{"compound": "TcP3", "space_group": "#62", "method": "DFT-r2SCAN", "temperature derivative of the energy gap at 300 K [meV/K]": -0.23, "zero-point renormalisation (ZPR) of Eg [meV]": -62, "vibrational correction to the energy gap at 300 K including zero-point motion [meV]": -103, "thermal shift of the energy gap on going from 0 to 300 K [meV]": -41, "average electronic dielectric constant": 18.70}
{"compound": "chalcopyrite AgAlS2", "method": "revTPSS", "atomic volume [A^3/atom]": 21, "measured": "volume 20.80 Å³/atom (diffraction)"}
{"compound": "MoCrIr6", "space_group": "#123", "method": "DFT-r2SCAN", "C_abs/V of a small sphere in water (400–700 nm) [μm²/μm³]": 6.8, "C_abs/V of a small sphere in water (700–1350 nm) [μm²/μm³]": 3.1}
{"compound": "ordered In0.75Ga0.25Te", "space_group": "#160", "method": "SG4", "remark": "doubtful: it includes the strain energy of another functional's geometry", "E_form [eV per atom]": -0.2}
{"compound": "weberite-type La3TaO7", "space_group": "Cmcm", "method": "DFT-HSE06", "calculated band gap [eV]": 5.0, "measured": "band gap 4.6 eV (orthorhombic weberite)"}
{"compound": "Ca3LaIr", "space_group": "C2/m", "method": "DFT-r2SCAN", "position of the reflectivity dip [nm]": 470, "reflectance at the dip [%]": 34}
{"compound": "Ta4Co5Sb5", "space_group": "I-4", "method": "DFT-r2SCAN", "energy above the hull (EAH) [meV per atom]": 0.0, "cohesive energy [eV per atom]": 5.18, "theoretical density [g/cc]": 10.65, "SOC-corrected formation energy [eV per atom]": -0.306}
{"compound": "GdGaGe2O7", "space_group": "#14", "system": "absolute temperature 300 K", "method": "DFT-r2SCAN", "50% quantile of the κL-weighted phonon frequency distribution for a 100 nm grain size [cm^-1]": 61, "90% quantile of the κL-weighted phonon frequency distribution for a 100 nm grain size [cm^-1]": 175}
{"compound": "KFeH4P4O14", "space_group": "#2", "method": "r²SCAN+U+rVV10", "bulk modulus [GPa]": 41}
{"compound": "MgTiNi2Sb2", "space_group": "#122", "system": "hole-type charge carriers", "method": "HSE06 + SOC", "largest ratio of power factor to scattering time at 300 K [×10¹⁰ W/(m K² s)]": 11, "largest ratio of power factor to scattering time at 600 K [×10¹⁰ W/(m K² s)]": 38, "largest ratio of power factor to scattering time at 900 K [×10¹⁰ W/(m K² s)]": 71}
{"compound": "AgSnF6", "space_group": "#2", "method": "DFT-r2SCAN", "high-frequency edge of the phonon DOS [cm^-1]": 645, "frequency of the uppermost LO branch as q → 0 [cm^-1]": 645, "average phonon frequency [cm^-1]": 262, "first-moment Debye temperature [K]": 502, "largest frequency gap in the phonon band structure [cm^-1]": 23, "zero-point energy (ZPE) [meV per atom]": 48.7}
{"compound": "Sr3V2H2O5", "space_group": "#71", "system": "absolute temperature 300 K", "method": "DFT-r2SCAN", "lattice thermal conductivity [W/mK]": 8.0, "isotope-pure lattice thermal conductivity (LTC) [W/mK]": 8.0, "lattice thermal conductivity κL for 100 nm grains [W/mK]": 4.9, "phonon thermal diffusivity [mm²/s]": 3.2, "ρc_v [MJ/(m³ K)]": 2.48, "heat-capacity-weighted anharmonic linewidth (% of frequency)": 1.8}
{"compound": "RuIr", "space_group": "#141", "method": "DFT-r2SCAN", "lattice constant a [Å]": 3.820, "cell parameter along the c axis [Å]": 7.633}
{"compound": "Ag3Zn3Al", "space_group": "#176", "method": "DFT-r2SCAN", "position of the reflectivity dip [nm]": 650, "reflectance at the dip [%]": 50}
{"compound": "Ba2CuAsO", "space_group": "#11", "system": "absolute temperature 300 K", "method": "r²SCAN+rVV10", "third-order force as a percentage of the second-order force for classical thermal displacements": 22, "percent 4-phonon contribution to τ⁻¹ of heat-carrying phonons": 7, "wave-like tunneling share of κL in percent": 6}
{"compound": "TaP", "space_group": "#109", "system": "+1.6% biaxial strain in (001), no Poisson relaxation", "method": "vdW-DF2", "remark": "without LO-TO splitting", "highest phonon wavenumber at q = 0 (without LO–TO splitting) [cm^-1]": 368, "measured": "unstrained TaP (I41md): highest zone-centre phonon 411 cm⁻¹ (single crystal, Raman at room temperature)"}